Simulation summary

Q: What does r2SCAN meta-GGA give for SnTiZr$_{3}$ (P2$_{1}$/c)?
A: The DOS at the Fermi level (SOC included) is 0.83 per eV per atom.

Task: estimate the r2SCAN meta-GGA result for HfNi4Zn (F-43m).
Answer: elastic constant C$_{11}$ 281 GPa, elastic constant C$_{12}$ 151 GPa and elastic constant C$_{44}$ 94.9 GPa

Q: What does r2SCAN with HSE06 band edges give for Si-site P ($\mathrm{P_{Si}}$) in Zn$_{2}$Si$_{2}$SbAs$_{3}$ (C2) (in the growth that favours it most)?
A: The defect formation energy at mid-gap is 1.83 eV.

Q: What does r2SCAN meta-GGA give for InNiGd (P$\bar{6}$2m)?
A: The In 5s PDOS per atom integrated over occupied states is 1.1, the mean energy of the filled indium 5s states measured from the Fermi level is -5.86 eV, the In 5p PDOS per atom integrated over occupied states is 2.3 and the mean energy of the filled indium 5p states measured from the Fermi level is -2.44 eV.

Q: What does r2SCAN+rVV10 with HSE06 band edges give for a RbLaS2(0001) (R-3m)/SiO2(100) (P43212) stack?
A: The valence band offset E$_{v}$(film) − E$_{v}$(substrate) is 1.70 eV and the conduction band offset E$_{c}$(film) − E$_{c}$(substrate) is -2.46 eV.

Task: estimate the r2SCAN+U+rVV10 result for CrNaCs$_{2}$Br$_{6}$ (P$\bar{3}$m1).
Answer: Cs 5p PDOS per atom integrated over occupied states 6.0, centre of gravity of the occupied Cs 5p states with respect to the top of the valence band -6.66 eV, Cr 3d PDOS per atom integrated over occupied states 4.5, centre of gravity of the occupied Cr 3d states with respect to the top of the valence band -2.03 eV, Br 4p PDOS per atom integrated over occupied states 5.6 and centre of gravity of the occupied Br 4p states with respect to the top of the valence band -1.37 eV

Task: estimate the r2SCAN meta-GGA result for HfTiC2 (R-3m).
Answer: ΔE$_{f}$ -0.99 eV/atom

Task: estimate the r2SCAN+rVV10 result for Pd(001) on Nb2O5(100) (B-type pentoxide structure) (remark: this method failed a lab check: a work of adhesion's change between two substrates).
Answer: work of separation 1.21 J/m², W$_{ad}$ (capped at 2γ_metal) 1.21 J/m² and contact angle 115 deg

Task: estimate the r2SCAN+U result for MnBaRbO$_{4}$ (Pnma).
Answer: hole effective mass along the b axis 3.2 m_0, m$_{h}$* along a 5.8 m_0 and m$_{h}$* along c 6.2 m_0

Q: What does r2SCAN meta-GGA give for RuLiRb$_{2}$F$_{6}$ (Fm$\bar{3}$m)?
A: The V$_{zz}$(F) is 12.9 ×10²¹ V/m² and the EFG asymmetry (F) is 0.00.

Q: What does PET-OMat-S (machine-learned potential) give for ZnHg$_{2}$CdS$_{4}$ (Cm) (-1.5% uniaxial strain along [100])?
A: The V/N is 24.8 Å³ per atom.

Q: What does r2SCAN meta-GGA give for Zn$_{3}$Cr$_{4}$Zr$_{2}$C$_{3}$ (C2/c)?
A: The average volume of zirconium atoms by Bader partitioning is 13.6 Å3, the average volume of chromium atoms by Bader partitioning is 10.3 Å3, the average volume of zinc atoms by Bader partitioning is 16.9 Å3 and the average volume of carbon atoms by Bader partitioning is 10.8 Å3.

Q: What does r2SCAN meta-GGA give for Ca3Ni4Si2 (C2/m) (remark: metallic, and in good metals electrons carry most of the heat)?
A: The B/G is 2.26, the v$_{l}$ is 5.41 km s⁻¹, the transverse acoustic velocity is 2.85 km s⁻¹, the average acoustic velocity is 3.19 km s⁻¹, the θ$_{D}$ is 364 K and the κ$_{L}$,min is 0.91 W/(m K).

Q: What does r2SCAN meta-GGA give for AlIn$_{3}$Ca$_{6}$ (P2$_{1}$/m)?
A: The partial DOS of Ca 3d states at E$_{F}$ per eV and Ca atom is 0.28, the partial DOS of In 5s states at E$_{F}$ per eV and In atom is 0.023, the partial DOS of In 5p states at E$_{F}$ per eV and In atom is 0.31 and the partial DOS of Al 3p states at E$_{F}$ per eV and Al atom is 0.61.

Task: estimate the r2SCAN meta-GGA result for Ga$_{4}$AuRuY$_{2}$ (Amm2).
Answer: worst-axis ρ$_{0λ}$ 27.3 ×10⁻¹⁶ Ω m²

Q: What does r2SCAN meta-GGA give for InZrTi (I4mm) (on the lattice of ScZrIn)?
A: The mean nearest-neighbour distance is 3.051 Å and the average distance from the Ti site to its 12 nearest neighbors is 3.157 Å.

Task: estimate the MACE-MPA-0 (machine-learned potential) result for SnV$_{2}$ (I4/mmm) (at 3 GPa) (remark: without LO-TO splitting).
Answer: highest optical phonon frequency at Γ 251 cm^-1

Q: What does r2SCAN shifted to the HSE06 gap give for ZnCd$_{2}$O$_{3}$ (Imm2)?
A: The n$_{a}$(589 nm) is 2.16, the n$_{b}$(589 nm) is 2.17 and the refractive index at 589 nm for light polarized along c is 2.19.

Task: estimate the PBEsol+D3(BJ) result for In$_{2}$BiGaS$_{6}$ (Cm).
Answer: V/N 22.4 Å³ per atom

Q: What does HSE06 hybrid DFT give for MnCeCsSe$_{3}$ (Cmcm)?
A: The computed min. direct gap is 3.00 eV.

Q: What does DFT (PBEsol) give for hexagonal CrSi$_{2}$?
A: The min. optical phonon freq. at Γ (imag. as negative) is 205.3 cm^-1, the κ$_{l}$,avg (300 K) is 24.73 W/(m K), the κ$_{ph}$(300 K) perpendicular to the c axis is 22.24 W/(m K), the lattice thermal conductivity in the c direction at room temperature is 29.71 W/(m K) and the orientation-averaged phonon thermal conductivity at room temperature for isotopically pure material is 26.13 W/(m K).
As measured, it has a thermal conductivity of 6.28 W/(m K), a thermal conductivity of 10.5 W/(m K) (single crystal, in the basal plane, 300 K, less the electrons' part) and a thermal conductivity of 14.5 W/(m K) (single crystal, along c, 300 K, less the electrons' part).

Task: estimate the r2SCAN+U result for V$_{2}$Y$_{5}$O$_{12}$ (P$\bar{1}$).
Answer: shear modulus 78 GPa and Young's modulus E 200 GPa

Task: estimate the DFT (PBEsol) result for In$_{3}$AlP$_{3}$As (Pm).
Answer: ΔE$_{f}$ -0.27 eV/atom

Task: estimate the r2SCAN with HSE06 band edges result for interstitial Cu ($\mathrm{Cu_{i}}$) in beta-SrCN$_{2}$ (in the growth that favours it most) (remark: further charges may be stable).
Answer: formation energy at the VBM for charge state +2 0.09 eV, formation energy at the VBM for charge state +1 0.14 eV, formation energy at the VBM for charge state 0 3.57 eV and formation energy at the VBM for charge state -1 6.93 eV

Task: estimate the r2SCAN+rVV10 result for Nb$_{3}$As$_{4}$ (C2/m).
Answer: ΔE$_{f}$ -0.72 eV/atom

Q: What does SevenNet-0 (machine-learned potential) give for InScO (R$\bar{3}$m) (remark: doubtful: it relaxed to a cell whose proportions differ from the given one's by over 8%)?
A: The second-order elastic constant C$_{11}$ is 52.55 GPa, the second-order elastic constant C$_{12}$ is 64.47 GPa, the second-order elastic constant C$_{13}$ is 11.61 GPa, the second-order elastic constant C$_{33}$ is 53.30 GPa and the second-order elastic constant C$_{44}$ is -72.47 GPa.

Q: What does r2SCAN meta-GGA give for Rh$_{3}$MnV$_{2}$ (Cmmm)?
A: The Re ε$_{r}$ at 633 nm wavelength is 1.5 and the Im(ε) at 633 nm is 40.

Task: estimate the MACE-MPA-0 (machine-learned potential) result for Zn$_{2}$SSe (I$\bar{4}$2d) (+0.5% biaxial strain in the (110) plane).
Answer: elastic strain energy 0.413 meV/atom and ⟨σ$_{∥}$⟩ (tension positive) 0.600 GPa

Task: estimate the r2SCAN+rVV10 result for LaCa$_{2}$LiSe$_{4}$ (P2/m).
Answer: conduction-band density-of-states effective mass 0.72 m_0, effective density of states in the conduction band at room temperature 1.5e+19 cm⁻³, energy separation to the next conduction band 1.55 eV, hole mass 1.0 m_0, effective hole mass for density of states calculations 1.4 m_0 and effective valence band density of states (300 K) 4.2e+19 cm⁻³

Task: estimate the HSE06 hybrid DFT result for NbNiBa$_{2}$O$_{6}$ (Fm$\bar{3}$m).
Answer: computed E$_{g}$ (one spin channel) 4.23 eV

Q: What does r2SCAN+rVV10 give for Ta$_{4}$PdCo$_{2}$S$_{12}$ (C2/m)?
A: The elastic constant C$_{11}$ is 43.6 GPa, the elastic constant C$_{12}$ is 14.7 GPa, the elastic constant C$_{13}$ is 17.0 GPa, the elastic constant C$_{22}$ is 197 GPa, the elastic constant C$_{23}$ is 20.9 GPa and the elastic constant C$_{33}$ is 146 GPa.

Task: estimate the r2SCAN+rVV10 result for Fm$\bar{3}$m CeO$_{2}$(110) with a Fm$\bar{3}$m KBr(110) overlayer, coincidence cell 2.
Answer: work of separation 0.589 J/m², shortest distance across the interface 2.60 Å and dipole-induced potential shift at the interface 0.135 eV